crystal, space group, system, method, remark, result, lab value
TiSi5N8, #82, -, r²SCAN, -, ρ 3.55 g/cm³; decomposition energy ΔEd (compound minus competing phases) 165 meV atom⁻¹; cohesive energy per atom 5.92 eV atom⁻¹, -
KNaCuAs, #51, -, GGA-PBEsol, -, ρ 3.48 g/cm³, -
GdCoIr4, P63/mmc, -, r²SCAN, -, volume per atom 16.8 Å3/atom, -
Ni3CdInS2, R-3m, -, GGA-PBEsol, -, resistivity ρ at 300 K 18.2 μΩ cm, -
GdScWO6, P321, -, r2SCAN+U, the magnetic order is undecided, largest atomic magnetic moment 6.82 μB; μ_0M_s 0.71 T; min(E_non-FM) − EFM 0.0 meV per magnetic atom, -
sulvanite-type Cu3TaSe4, P-43m, "temperature: 300, bands: hse06, doping: 19", "Boltzmann transport at a constant relaxation time (r2SCAN's bands fitted to HSE06's, with spin-orbit coupling)", -, "thermoelectric power from the band structure alone for 10¹⁹ electrons/cm³ at room temperature -429 uV/K; transport effective mass at an electron density of 10¹⁹ cm⁻³ and 300 K 1.24 m_e; Fermi surface complexity factor at an electron concentration of 10¹⁹ cm⁻³ and 300 K 3.4; (S²σ)_max for electron doping (CRTA, τ = 10 fs, T = 300 K) 15.5 μW/(cm K²); doping-optimised n-type power factor along the most favourable axis at room temperature for a 10 fs scattering time 15.5 μW/(cm K²); n-type PF_best/PF_worst at room temperature and the optimal doping for the best axis 1.0", -
ZrPtS4, P2/c, -, PBE+D3(BJ), -, Hill-averaged shear modulus GH 19.07 GPa; polycrystalline Young's modulus (Hill) 49.02 GPa; Poisson's ratio (Hill) 0.285, -
PdSe, R-3m, -, r2SCAN+rVV10, -, E_exf per unit area 43.6 meV/Å²; E_exf (no vdW term) 21.5 meV/Å², -
Cs2AuSb, Cmcm, -, r²SCAN, -, ρ 5.66 g/cm³; decomposition energy ΔEd (compound minus competing phases) -41 meV atom⁻¹, -
ZnBeSi2O6, #21, -, r²SCAN, -, ρ 3.06 g/cm³; decomposition energy ΔEd (compound minus competing phases) 31 meV atom⁻¹; cohesive energy per atom 5.89 eV atom⁻¹, -
LaMnSi2, #63, -, r²SCAN, -, volume per atom 19.6 Å3/atom, "volume 18.86 Å³/atom (293 K, diffraction)"
elpasolite Cs2NaLaCl6, #225, -, r2SCAN+rVV10, -, computed minimum vertical gap between the valence and conduction bands 5.39 eV, -
"silicon (dopant: boron, concentration: 10^20.07 atoms/cm³, growth temperature: 1100 °C)", -, -, r2SCAN, -, log10 of the hole concentration in cm⁻³ 20.07; acceptor ionization energy 0.0274 eV; supersaturation of the dopant 0.0321 eV, -
TiNbMoAl, #216, -, GGA-PBE, doubtful, electronic DOS in a window of about ±0.2 eV centered on the Fermi energy 0.378 states/eV per atom, -
AgMgAlF6, #26, -, r²SCAN, -, volume per atom 11.9 Å3/atom, -
LuSiB3O8, Pna21, -, r²SCAN, -, ρ 4.99 g/cm³; decomposition energy ΔEd (compound minus competing phases) 22 meV atom⁻¹; cohesive energy per atom 6.82 eV atom⁻¹, -
TlAsS2, #4, -, r2SCAN+rVV10, -, computed minimum vertical gap between the valence and conduction bands 1.78 eV, "TlAsS2 (lorandite, P21/c): band gap 2.25 eV (single crystal, polarized optical spectroscopy)"
SrMnP2, #66, -, r²SCAN, -, computed VBM–CBM gap 0.00 eV, -
CdFeMo2O8, #3, -, r2SCAN+U, -, largest atomic magnetic moment 3.44 μB; μ_0M_s 0.00 T; min(E_non-FM) − EFM -2 meV per magnetic atom, -
MgZnPI, -, "freestanding sheet, uniaxial ΔL/L0 = +2% along the in-plane direction orthogonal to a shortest lattice vector", DFT-LDA, -, computed VBM–CBM gap 0.86 eV, -
(CNCl)4(CCl4), P-4, -, r2SCAN+rVV10, -, ρ 1.77 g/cm³; decomposition energy ΔEd (compound minus competing phases) 342 meV atom⁻¹; cohesive energy per atom 3.87 eV atom⁻¹, -
WMo2Si6, #69, NSP calculation, r²SCAN, -, enthalpy of formation -0.42 eV atom⁻¹, -
Cs2NbOBr5, P4/nmm, -, r²SCAN, -, computed minimum vertical gap between the valence and conduction bands 1.77 eV, -
"germanium (dopant: gallium, concentration: 10^19.63 atoms/cm³, growth temperature: 850 °C)", -, -, r2SCAN, "in holes, at the solubility limit", log₁₀(doping limit/cm⁻³) 20.91, -
SnGeSi4 (010) surface, #44, 8.0 Å film with H-terminated surfaces, HSE06@PBE, -, computed direct band gap 1.508 eV, -
Sr3(BO3)As, #194, -, GGA-PBE, -, ρ 4.11 g/cm³; decomposition energy ΔEd (compound minus competing phases) -39 meV atom⁻¹; cohesive energy per atom 5.29 eV atom⁻¹, -
GaCrF6, R-3, -, r2SCAN+U, -, largest atomic magnetic moment 2.42 μB; μ_0M_s 0.38 T; min(E_non-FM) − EFM 1 meV per magnetic atom, -
Cs4MgGe3Cl12, #160, -, r2SCAN+rVV10, -, lowest optical phonon frequency ω_opt(Γ) 29 cm⁻¹; maximum phonon frequency ω_max at Γ (with NAC) 307 cm⁻¹; mean infrared-active phonon frequency 38 cm⁻¹, -
TiSn2Se6, C2/m, "sheet, 2 layers", PBE+D3(BJ), -, cleavage energy Ecl 0.43 J/m², -
LaMgGeH, #187, -, GGA-PBE, -, enthalpy of formation -0.64 eV atom⁻¹, -
YbTe2, #129, -, r2SCAN+rVV10, -, enthalpy of formation -1.24 eV atom⁻¹, -
KScO2, R-3m, -, r2SCAN+rVV10, -, ρ 3.57 g/cm³; cohesive energy per atom 5.80 eV atom⁻¹, "density 3.46 g/cm³ (α-NaFeO2 type, powder)"